First-principles data

When PbMn2O6 (space group P-31m) is calculated with DFT-HSE06, the theoretical smallest valence-to-conduction band separation at the same k-point is 2.39 eV and the bandgap calculated with spin–orbit coupling (SOC) is 2.23 eV.
When Nd(SO4)(OH) (space group P21/c) is calculated with DFT-r2SCAN (remark: 4f levels left out), the theoretical smallest valence-to-conduction band separation at the same k-point is 6.43 eV.
When monoclinic Ba$_{5}$Sb$_{8}$S$_{17}$ (space group C2/c) is calculated with DFT-HSE06, the theoretical smallest valence-to-conduction band separation at the same k-point is 2.41 eV, the bandgap calculated with spin–orbit coupling (SOC) is 2.29 eV and the theoretical minimum direct band gap with spin-orbit coupling is 2.34 eV.
When Sr2AgF8 (space group Immm) is calculated with DFT-r2SCAN, the theoretical smallest valence-to-conduction band separation at the same k-point is 1.27 eV.
We ran DFT-HSE06 on tetragonal PaAcO$_{4}$ (space group I4$_{1}$/amd) and found that its theoretical smallest valence-to-conduction band separation at the same k-point is 4.27 eV.
When monoclinic Ac$_{2}$CeRb$_{3}$Te$_{6}$ (space group C2/m) is calculated with DFT-HSE06, the theoretical smallest valence-to-conduction band separation at the same k-point is 2.73 eV.
We ran DFT-HSE06 on monoclinic CdLi$_{2}$Cs$_{2}$F$_{6}$ (space group C2/m) and found that its theoretical smallest valence-to-conduction band separation at the same k-point is 7.25 eV and its bandgap calculated with spin–orbit coupling (SOC) is 7.24 eV.
When monoclinic CrScCl$_{6}$ (space group C2) is calculated with DFT-HSE06, the theoretical smallest valence-to-conduction band separation at the same k-point is 4.14 eV.
In the lab, In0.5Ga1.5O3 (alloy) shows a band gap of 4.55 eV (film). In the lab, In0.5Ga1.5O3 (alloy, monoclinic beta-Ga2O3 type (dominant), C2/m) shows a band gap of 4.55 eV (film). When triclinic ordered In$_{0.5}$Ga$_{1.5}$O$_{3}$ (space group P-1) is calculated with GW (G0W0@r2SCAN), the theoretical smallest valence-to-conduction band separation at the same k-point is 4.41 eV, the renormalisation factor Z at the valence-band maximum is 0.77, the quasiparticle residue at the bottom of the conduction band is 0.84, the bandgap calculated with spin–orbit coupling (SOC) is 4.37 eV and the theoretical minimum direct band gap with spin-orbit coupling is 4.41 eV.
When RbAg$_2$AsS$_4$ (space group #121) is calculated with DFT-HSE06, the theoretical smallest valence-to-conduction band separation at the same k-point is 2.09 eV and the bandgap calculated with spin–orbit coupling (SOC) is 1.70 eV.
When ThPtSn (space group F-43m) is calculated with DFT-HSE06, the theoretical smallest valence-to-conduction band separation at the same k-point is 1.24 eV and the bandgap calculated with spin–orbit coupling (SOC) is 0.95 eV.
We ran r2SCAN+U on rhombohedral CoMgLa$_{2}$O$_{6}$ (space group R-3) and found that its theoretical smallest valence-to-conduction band separation at the same k-point is 1.87 eV.
When tetragonal ThCeO$_{4}$ (space group P4/mmm) is calculated with DFT-HSE06, the theoretical smallest valence-to-conduction band separation at the same k-point is 3.37 eV, the bandgap calculated with spin–orbit coupling (SOC) is 3.12 eV and the theoretical minimum direct band gap with spin-orbit coupling is 3.25 eV.
When AgZnGaTe3 (space group C2221) is calculated with DFT-HSE06, the theoretical smallest valence-to-conduction band separation at the same k-point is 1.39 eV.
When orthorhombic Ga$_{4}$CO$_{4}$ (space group Cmc2$_{1}$) is calculated with DFT-HSE06, the theoretical smallest valence-to-conduction band separation at the same k-point is 4.20 eV and the bandgap calculated with spin–orbit coupling (SOC) is 4.20 eV.
We ran DFT-r2SCAN on trigonal RhKCsF$_{6}$ (space group P312) and found that its theoretical smallest valence-to-conduction band separation at the same k-point is 0.52 eV.